Computed values

| Formula | Space group | System | Functional | Remark | Result | measured |
|---|---|---|---|---|---|---|
| CaSi2 | I41/amd | - | r2SCAN meta-GGA | - | mean E_vac for a set of vacancies 0.86 eV | - |
| C10H8N2O3S | P-1 | - | r²SCAN+rVV10 | - | V/N 9.4 A^3/atom | volume 9.97 Å³/atom (293 K, diffraction) |
| MnGe₂Se₄ | R3̄m | - | r²SCAN+rVV10 | - | per-axis rms displacement of Mn atoms from equilibrium at 298 K 0.097 Å; per-axis rms displacement of Ge atoms from equilibrium at 298 K 0.115 Å; per-axis rms displacement of Se atoms from equilibrium at 298 K 0.105 Å | - |
| Ta₅Ge₃B | P6₃/mcm | - | r2SCAN meta-GGA | - | B quadrupolar coupling constant CQ (absolute value) 0.654 MHz; frequency of the uppermost B NQR line 0.327 MHz | - |
| Pd₃In | Pm3̄m | Cr_In center, 1/8 substitution | r2SCAN meta-GGA | - | density of electronic states g(E) within roughly 0.4 eV on either side of the Fermi level 0.748 states/eV per atom; spin polarisation in the vicinity of the Fermi level 10.66 %; largest local spin magnetic moment μ_spin 3.446 Bohr magnetons | - |
| ZrTa₂Fe₃ | P4/mmm | - | r2SCAN meta-GGA | - | density of states at the Fermi level with spin-orbit coupling 0.49 per eV per atom; E_coh with spin-orbit coupling 5.80 eV atom⁻¹ | - |
| LaMgPd₄Al₂ | R3̄m | - | r2SCAN meta-GGA | - | bare conduction-electron plasma energy Ep 4.92 eV; minimum principal-axis bare plasma energy ħω_p,min 3.87 eV; lowest plasmon frequency 11.28 eV; plasmonic figure of merit −ε′/ε″ at 633 nm 1.2; solar absorptance of an opaque sample 30 %; VLT (10 nm film) 43 % | - |
| BaSm₂Sc₂O₇ | P4₂/mnm | - | r2SCAN meta-GGA | 4f levels left out | slope of Eg versus pressure 12.1 meV/GPa; computed bandgap volume deformation potential αV -1.80 eV; computed volume deformation potential of the minimum direct band gap -2.04 eV; hydrostatic bulk modulus 149 GPa | - |
| CdSnAsP | I2₁2₁2₁ | n-type conduction | r²SCAN + SOC | The undoped crystal's own electrons and holes change the coefficient by 10 μV/K or more up to 10¹⁸ per cm³ at 900 K, and the second set's often at heavier doping and lower temperature too. Those values hang on the gap, and on giving electrons and holes the same relaxation time. r2SCAN usually makes a gap too narrow. HSE06 gives these bands a gap of 0.75 eV | thermopower S with 1e+18 carriers/cm³ at 600 K -202 μV/K; thermopower S with 1e+19 carriers/cm³ at 600 K -81 μV/K | - |
| NaBrO₂·3H₂O | P1̄ | - | r²SCAN+rVV10 | - | H 1s electron count per atom (filled states) 0.4; barycentre of the filled part of the H 1s band referenced to the valence band edge Ev -7.51 eV; Br 4p electron count per atom (filled states) 3.6; barycentre of the filled part of the Br 4p band referenced to the valence band edge Ev -4.80 eV; O 2p electron count per atom (filled states) 4.9; barycentre of the filled part of the O 2p band referenced to the valence band edge Ev -3.86 eV | - |
| VMnGa₂ | F4̄3m | cell parameters taken from VMnAl₂ | MACE-MPA-0 (machine-learned potential) | without LO-TO splitting | highest optical phonon frequency at Γ 248 cm-1 | - |
| Ca₃LaCr₂Ti₂O₁₂ | P1 | - | r²SCAN+U | - | main component Vzz of the EFG tensor at La 8.69 ×10²¹ V/m²; asymmetry parameter of the electric field gradient at La 0.74; La quadrupolar coupling constant CQ (absolute value) 43.3 MHz; frequency of the uppermost La NQR line 8.73 MHz | - |
| La₃Y₆In₉Bi₂Te₁₆ | P1 | middle impurity pair | r2SCAN meta-GGA | - | a-axis length 10.51 Å; cell length b 10.50 Å; unit cell dimension c 13.09 Å; minimum distance between the two bismuth atoms 4.864 Å | - |
| pyrochlore Y₂V₂O₇ | - | - | SevenNet-0 (machine-learned potential) | - | V/N 11.8 A^3/atom | - |
| NbGeAs | Pnma | - | r2SCAN meta-GGA | - | ρ_calc 7.81 g/cc; energy relative to competing phases 55 meV/atom; crystal binding energy relative to isolated atoms 4.85 eV atom⁻¹; DOS(EF) 0.17 per eV per atom | - |
| KCd₂AlTe₄ | I4̄2m | - | r²SCAN+rVV10 | - | E_f -0.65 eV atom⁻¹ | - |